PdTiO4 in Cmmm (at 300 K) was studied in DFT-r2SCAN, where its force from third-order IFCs as % of that from second-order IFCs at classical thermal displacements equals 13, its 100 × τ_4ph⁻¹/τ_total⁻¹ for heat-carrying modes equals 10 and its off-diagonal contribution to lattice thermal conductivity in percent equals 2.
Within r2SCAN+rVV10, Na2TlPuCl6 in R3 is found to have an absolute local spin moment on Pu including SOC of 4.55 μB and a spin contribution to the total magnetic moment with SOC of 4.85 μB per formula unit.
Within r2SCAN+rVV10, a-Sb43Si20Te37 (remark: a learned potential made the glass) is found to have a density of 5.27 g/cm^3.
Within r2SCAN+U, Co3NbO8 in Cc is found to have an elastic modulus c46 of 0.5 GPa.
SnMo6S8 Chevrel phase was studied in DFT-r2SCAN, where its λ at the reflectance dip equals 690 nm and its reflectivity at the dip equals 41 %.
Within PBEsol+DMFT, SmRh2B2C in I4/mmm is found to have a largest long-lived d-shell local moment in the paramagnetic state of 0.031 μB, a highest instantaneous on-site magnetic moment of the d electrons of 1.230 μB and a ratio of the quasiparticle effective mass to the band mass of 1.055.
Within DFT-r2SCAN, NiCuSb2 in P-3m1 is found to have an ωp of 6.2 eV, a ⟨v_F²⟩^(1/2) of 0.88 ×10⁶ m/s, an ω_log of 13 meV, a λ-weighted rms phonon frequency √⟨ω²⟩ of 15 meV, a λ⟨(ħω)²⟩ of 69 meV² and a λ-weighted median phonon energy of 14 meV.
NaBi5Nb4O18 in Cm was studied in r2SCAN+rVV10, where its total magnetic moment per atom equals 0.00 μB/atom.
Within DFT-r2SCAN, V5W3 in Cmmm is found to have an average QTAIM charge of V of 0.51 e and an average QTAIM charge of W of -0.85 e.
K2CuF4 in I4/mmm was studied in DFT-r2SCAN, where its modulus of elasticity in shear equals 18.5 GPa, its Young modulus equals 49.1 GPa, its ν equals 0.33, its density equals 3.39 g/cm^3, its hydrostatic bulk modulus equals 46.0 GPa and its universal anisotropy index A^U equals 0.26. Experimentally, it has a density of 3.29 g/cm³. Experimentally, K2CuF4 (tetragonal) has a shear modulus of 20.28 GPa (298 K, Hill average of measured single-crystal constants, Brillouin scattering), a Poisson's ratio of 0.272 (298 K, Hill average of single-crystal constants, Brillouin scattering) and a bulk modulus of 37.63 GPa (298 K, adiabatic, Hill average of measured single-crystal constants, Brillouin scattering).
Within r2SCAN+rVV10, Im-3m V(100) on P63/mmc MgMoN2(10-12) is found to have a d_min (film–substrate) of 1.93 Å and a dipole-induced potential shift at the interface of -0.372 eV.
Hf11Ru in Immm (-1.2% biaxial strain in the (010) plane) was studied in DFT-PBEsol, where its mean atomic volume equals 20.5 A^3/atom.
Within DFT-HSE06, YSn in Cmcm is found to have a density of states within about 0.2 eV of the Fermi energy of 0.437 states/eV per atom and an average Fermi velocity of 5.648 10⁵ m/s.
Within r2SCAN+U shifted to the HSE06 gap, BaNi(SeO4)2 in R-3 is found to have a no(589 nm) of 1.85 and a real part of the refractive index for E ∥ c at 589 nm of 1.79.
Within DFT-r2SCAN, LaRhTeO6 in P-31c (at 600 K) is found to have a 50% thermal conductivity accumulation frequency at 100 nm grain size of 81 1/cm and a 90% thermal conductivity accumulation frequency at 100 nm grain size of 294 1/cm.
Within DFT-r2SCAN, YAgSe2 in P212121 is found to have a m*_DOS (electrons) of 1.6 m0, an electron effective density of states (Nc) at 300 K of 5.2e+19 cm⁻³, a splitting between the lowest and second-lowest conduction bands of 0.00 eV, a hole effective mass of 0.60 m0, a density-of-states mass md* for holes of 0.60 m0 and a NV (300 K) of 1.2e+19 cm⁻³.
Within r2SCAN+U+rVV10, TiH2Br3 in P63/mmc is found to have a per-atom electron population of the occupied Ti(3d) states of 2.5, an occupied Ti 3d band center relative to the valence band maximum of -2.40 eV, a per-atom electron population of the occupied H(1s) states of 1.0, an occupied H 1s band center relative to the valence band maximum of -4.78 eV, a per-atom electron population of the occupied Br(4p) states of 5.4 and an occupied Br 4p band center relative to the valence band maximum of -2.71 eV.
Within DFT-HSE06, V4FeW3 in Im-3m (+5.4% shear strain between [110] and [001]) is found to have a lowest Γ-point phonon frequency excluding acoustic modes (imaginary reported as negative) of 125.2 1/cm.
Sc3Zr in Pmm2 was studied in DFT-r2SCAN, where its per-atom electron population of the occupied Sc(3d) states equals 1.8, its centroid of the occupied Sc 3d PDOS (EF = 0) equals -0.93 eV, its per-atom electron population of the occupied Zr(4d) states equals 3.2 and its centroid of the occupied Zr 4d PDOS (EF = 0) equals -0.99 eV.
Within DFT-r2SCAN, Al2(CN2)3 in R-3c is found to have a Vzz at the N nucleus of 2.15 ×10²¹ V/m², an EFG asymmetry parameter η at the N site of 0.91, a size of the N NMR quadrupolar coupling CQ of 1.06 MHz and a highest-frequency N NQR line of 1.04 MHz.
Within HSEsol, KAl3(SO4)2(OH)6 in R-3m is found to have a polycrystalline shear modulus G of 53.3 GPa, an isotropic modulus of elasticity E of 126 GPa, an aggregate Poisson's ratio of 0.177, a C11 of 195 GPa, a C12 of 48.9 GPa and a C13 of 24.9 GPa.
Within r2SCAN+rVV10, SnO monolayer on a NbN(100) electrode (remark: the sheet didn't stay whole) is found to have a Wad (unrelaxed) of 1.28 J/m², a monolayer–substrate separation of 2.80 Å, a WF of the contact of 3.16 eV and a change in vacuum level upon adsorption of the 2D material of 0.389 eV.
Within r2SCAN with HSE06's shift, a-Ta0.86Hf0.14O2.43 (remark: a learned potential made the glass) is found to have a calculated E_Tauc of 4.662 eV and a n(633 nm) of 2.076.
Ag6TaVS8 in P-4m2 was studied in r2SCAN and r2SCAN+rVV10, where its largest electro-optic tensor element rij equals 0.26 pm/V, its largest EO figure of merit n³r equals 2.95 pm/V and its maximum n³r/ε with ε along the applied field equals 0.55 pm/V.
BiSb3Te6 in R-3m was studied in r2SCAN+rVV10, where its rate of change of the band gap with pressure equals -142 meV/GPa, its calculated ∂Eg/∂(ln V) equals 3.97 eV, its calculated derivative of the smallest direct gap with respect to ln V equals 3.97 eV and its hydrostatic bulk modulus equals 27.9 GPa. Experimentally, BiSb3Te6 (alloy, R-3m) has a bulk modulus of 39 GPa (ultrasonic pulse-echo).
Ta2MoIr in Fm-3m was studied in DFT-r2SCAN, where its modulus of elasticity in shear equals 122 GPa and its Young modulus equals 319 GPa.
Within PET-OMAD-S (machine-learned potential), BaSrHgGe in F-43m is found to have a mean atomic volume of 30.8 A^3/atom.
SnSiC in P-3m1 (+3% uniaxial strain along [1-100], other dimensions held) was studied in DFT-r2SCAN, where its lowest Γ-point phonon frequency excluding acoustic modes (imaginary reported as negative) equals 77.81 1/cm.
Within DFT-r2SCAN, the (20-1) surface plane of Ga4SiO8 in C2/m is found to have a surface ionization energy of 8.23 eV.
Within DFT-r2SCAN, Ta3W2Mo in P4/mmm is found to have a modulus of elasticity in shear of 74.2 GPa, a Young modulus of 203 GPa, a ν of 0.37, a density of 16.6 g/cm^3, a hydrostatic bulk modulus of 251 GPa and a universal anisotropy index A^U of 0.22.
Within DFT-r2SCAN, PtSe2 in Pnma is found to have a density of states at the Fermi energy including spin-orbit interaction of 0.04 per eV per atom.
Y3O4Br in Cmcm was studied in DFT-r2SCAN (remark: without LO-TO splitting), where its highest optical phonon frequency at Γ equals 593 1/cm.